First-principles data

## AsS₃Sb in Pmn2₁
PBEsol+D3 results
calculated direct band gap: 1.095 eV

## Fe₅Mn₂₄ in Fmm2
DFT-r2SCAN results
formation enthalpy: 0.1 eV atom⁻¹

## Bi₂Se₃ in P2₁/m
DFT-PBEsol results
remark: without LO-TO splitting
ω_max(Γ): 172 cm⁻¹
measured: Bi2Se3 (R-3m): highest zone-centre phonon = 174.5 cm⁻¹ (single crystal, Raman scattering)

## IrO₆Sr₃Y in R3̄c
DFT-r2SCAN results
rms thermal displacement of Sr atoms parallel to c at 298 K: 0.076 angstrom
298 K rms displacement ⟨u_⊥c²⟩^(1/2) of strontium atoms: 0.075 angstrom
rms thermal displacement of Y atoms parallel to c at 298 K: 0.058 angstrom
298 K rms displacement ⟨u_⊥c²⟩^(1/2) of yttrium atoms: 0.066 angstrom
rms thermal displacement of Ir atoms parallel to c at 298 K: 0.051 angstrom
298 K rms displacement ⟨u_⊥c²⟩^(1/2) of iridium atoms: 0.057 angstrom